First-principles data

| Formula | Symmetry | Case | Functional | Remark | Result | experiment |
|---|---|---|---|---|---|---|
| L12 AlCu3 | - | - | MACE-MPA-0 (machine-learned potential) | - | longitudinal speed of sound in a polycrystal 5.190 km/s; transverse speed of sound in a polycrystal 2.537 km/s; elastic Debye temperature 365.8 K | - |
| LiGe | I41/amd | - | r2SCAN meta-GGA | - | mean Bader basin volume (Li) 3.6 Å³; mean Bader basin volume (Ge) 27.8 Å³ | - |
| rhombohedral SnCaC2O6 | R-3 | +1.5% biaxial strain in the (0001) plane | DFT (PBEsol) | - | volume 13.1 Å³/atom | - |
| tetragonal CuRuY2 | P4/mmm | - | r2SCAN meta-GGA | - | theoretical band gap 0.00 eV | - |
| In(101) on CaTiO3(100) (orthorhombic perovskite structure) | - | - | r2SCAN+rVV10 | - | spacing 2.37 Å | - |
| orthorhombic Ag5PtSr6 | Cmmm | - | r2SCAN meta-GGA | - | resistivity times mean free path along worst axis 14.7 ×10⁻¹⁶ Ω m² | - |
| monoclinic Au2Ni4Si7 | C2/m | - | r2SCAN meta-GGA | metallic, and in good metals electrons carry most of the heat | bulk over shear modulus 2.29; longitudinal sound speed 5.88 km/s; transverse sound speed 3.09 km/s; mean sound speed 3.45 km/s; Debye temperature 429 K; minimum lattice thermal conductivity 1.2 W/(m K) | - |
| beta-cobalt metal | - | no spin | r2SCAN meta-GGA | - | volume 9.9 Å³/atom | Co (Fm-3m): volume = 11.13 Å³/atom (291 K, diffraction) |
| spinel TiCrCuS4 | Imma | - | r2SCAN meta-GGA | - | elastic constant (C44) 48.3 GPa; elastic constant (C55) 44.3 GPa; elastic constant (C66) 35.7 GPa | - |
| hexagonal SnCuLa3Se7 | P6_3 | Er substitutional on La, in the growth that favours it most | r2SCAN+rVV10 with HSE06 band edges | further charges may be stable | formation energy with Fermi level at valence band top (charge +2) 0.91 eV; formation energy with Fermi level at valence band top (charge +1) 0.28 eV; formation energy with Fermi level at valence band top (charge 0) 0.34 eV; formation energy with Fermi level at valence band top (charge -3) 6.50 eV | - |
| monoclinic AlSr2Li6 | C2/m | - | r2SCAN+rVV10 | - | bulk modulus 17 GPa | - |
| trigonal CdRa3Si2O8 | P-3m1 | - | r2SCAN shifted to the HSE06 gap | - | refractive index at long wavelengths 1.82; electronic permittivity 3.30; refractive index at 589 nm 1.84; birefringence at long wavelengths 0.029; birefringence at 589 nm 0.032; Abbe number 53 | - |
| monoclinic Cu2C5NH4SCl | Pc | - | r2SCAN meta-GGA | - | highest polar longitudinal frequency 3185 cm-1 | - |
| monoclinic dilithium peroxide | C2/m | holes | HSE06 + spin-orbit coupling | - | Seebeck coefficient at 900 K (doping 1e+18 per cm³) 868 μV/K; Seebeck coefficient at 900 K (doping 1e+19 per cm³) 670 μV/K; Seebeck coefficient at 900 K (doping 1e+20 per cm³) 472 μV/K; Seebeck coefficient at 900 K (doping 1e+21 per cm³) 280 μV/K | - |
| monoclinic TiAg4Te2S2 | C2 | - | DFT-LDA | doubtful: it includes the strain energy of another functional's geometry | energy of mixing from Ag4TiTe4 and Ag4TiS4 in the I-42m structure 2.522 meV/atom | - |
| a-Sb0.14Te0.86 | - | - | r2SCAN+rVV10 | a learned potential made the glass; this method failed its lab check; its conductivities tend to be low | Allen-Feldman thermal conductivity (600 K) 0.150 W/(m K) | - |
| monoclinic Zn3AgY6 | P2_1/m | - | r2SCAN meta-GGA | - | field gradient Vzz (Ag) 7.64 ×10²¹ V/m²; field gradient's asymmetry (Ag) 0.45 | - |
| Ga3AlN4 | P-43m | - | r2SCAN meta-GGA | - | electron density of states mass 0.23 m_e; effective density of conduction states at 300 K 2.7e+18 per cm³; distance to the next conduction band 1.05 eV; hole mass 1.1 m_e; hole density of states mass 4.4 m_e; effective density of valence states at 300 K 2.3e+20 per cm³ | - |
| Nb2SiTe4 | P-1 | - | r2SCAN+rVV10 | - | bulk modulus 41 GPa | - |
| cubic SnMgSr2O6 | Fm-3m | - | r2SCAN meta-GGA | - | net magnetic moment 0.20 μB/atom | - |
| CrAg3S4 | P-43m | - | DFT (PBEsol) | without LO-TO splitting | highest zone-center phonon frequency 377 cm-1 | - |
| monoclinic TaHf2TiSe8 | P2/m | - | r2SCAN+D3(BJ) | - | theoretical band gap 0.00 eV | - |
| cubic GaAuCuMn | F-43m | - | r2SCAN + spin-orbit coupling | - | spin magnetisation 0.80 T | - |
| tetragonal SnRh5YP2 | P4/mmm | neutral N at an interstitial site, 36-atom cell | r2SCAN+rVV10 | - | density of states within about 0.4 eV of the Fermi level 0.389 states/eV per atom | - |